formula	symmetry	case	functional	volume [Å³/atom]	experiment
AgCd	Pm-3m	-	GGA-PBE	19.5	volume = 18.46 Å³/atom (diffraction)
CsHfIO6	Imma	-	r2SCAN+rVV10	15.8	-
AgAuBr4	Ibam	no spin	r2SCAN+rVV10	27.6	-
Y2InSi2	P4/mbm, tetragonal	-	r2SCAN meta-GGA	21.8	-
face-centered cubic Pt	-	-	vdW-DF2	17.5	volume = 15.09 Å³/atom (diffraction)
body-centered cubic W	-	-	GFN1-xTB (tight binding)	17.1	volume = 15.85 Å³/atom (diffraction)
Th2RhC2	I4/mmm, tetragonal	-	r2SCAN meta-GGA	17.9	-
Li2PdSiO4	P4/nmm, tetragonal	-	r2SCAN meta-GGA	11.5	-
Pb3GeS4	R3m, rhombohedral	-	HSE06 hybrid DFT	26.1	-
BaPtP	P21/c, monoclinic	-	r2SCAN meta-GGA	25.2	-
MgCdTe2	Cm, monoclinic	-	GGA-PBE	35.2	-
AgAl3	I4/mmm, tetragonal	-	r2SCAN meta-GGA	16.5	-
PClO3	P21, monoclinic	-	r2SCAN+rVV10	15.4	-
Y3Mn2N5	Immm, orthorhombic	-	r2SCAN meta-GGA	12.5	-
L12 ScGa3	-	-	r2SCAN meta-GGA	16.9	volume = 17.17 Å³/atom (diffraction)
B2NAs	P-4m2, tetragonal	(001) biaxial strain, ε = +1%	GGA-PBEsol	9.6	-